Simulation summary

Within r²SCAN+rVV10, a-Si48B27N25 (at.%, 2.576 g/cc) (remark: a learned potential made the glass) is found to have a Cahill-Watson-Pohl minimum thermal conductivity at T = 300 K of 1.4 W m⁻¹ K⁻¹, a high-T Cahill-Watson-Pohl minimum thermal conductivity of 2.0 W m⁻¹ K⁻¹, a longitudinal sound speed c_L of 8.98 km s⁻¹ and a transverse sound speed c_T of 5.12 km s⁻¹.

Within r²SCAN shifted to the HSE06 gap, KNaB12H12 [P1] is found to have a refractive index in the long-wavelength limit of 1.75, an ion-clamped dielectric constant of 3.05, a n at 589 nm of 1.77, a long-wavelength birefringence of 0.007, a Δn at 589 nm of 0.008 and an Abbe value of 42.

intermetallic TiVRh [No. 13] was studied in DFT-r2SCAN, where its shortest bond length from V to its first coordination sphere equals 2.501 angstrom and its longest V–neighbour distance in the first coordination sphere equals 3.277 angstrom.

Within HSE12, ordered Cs0.5K0.5Br [No. 166] (P = 2 GPa) is found to have a lowest ω_opt(Γ) (< 0 if imaginary) of 71.92 cm-1.

Cu2HgGeS2Te2 [No. 42] ((010) in-plane biaxial strain of -1.6%) was studied in PET-OMat-S (machine-learned potential) (remark: without LO-TO splitting), where its highest optical phonon frequency at Γ equals 310 cm-1.

Within DFT-r2SCAN, Y2CTe [No. 166] is found to have an ε_2^inter(0.5 eV) of 0.42, an ε_2^inter(0.75 eV) of 2.7, an ε_2^inter(1 eV) of 5.7, an ε_2^inter(1.25 eV) of 6.8, an ε_2^inter(1.5 eV) of 7.4 and an ε_2^inter(2 eV) of 9.4.

Within rev-vdW-DF2, intermetallic Ta3W2Mo [No. 123] (remark: without LO-TO splitting) is found to have a highest optical phonon frequency at Γ of 226 cm-1.

Within HSE12+SOC, the (010) facet of SrInClBr2 [No. 11] (film 9.4 angstroms in thickness) is found to have a calculated E_g of 4.48 eV.

Within DFT-r2SCAN, the (100) surface of ScAu2In [Fm-3m] (ending in half a plane of Au over ScIn) is found to have an azimuthally averaged tensile surface stress of 0.9 N/m.

Within r²SCAN+rVV10, amorphous Ge36As20Se44 (remark: a learned potential made the glass; this method failed its lab check; its conductivities tend to be low) is found to have a 600 K thermal conductivity by the Allen-Feldman (AF) method of 0.183 W m⁻¹ K⁻¹.

Hf3S3Se2Te [No. 146] was studied in rVV10, where its ΔE_f equals -1.39 eV/atom.

Within HSE12s, SrCO3 [R3m] (-1% uniaxial strain along [1-100]) is found to have a volume of 12.9 Å³ per atom. When unstrained SrCO3 (Pnma) is measured, the volume is 12.84 Å³/atom (diffraction).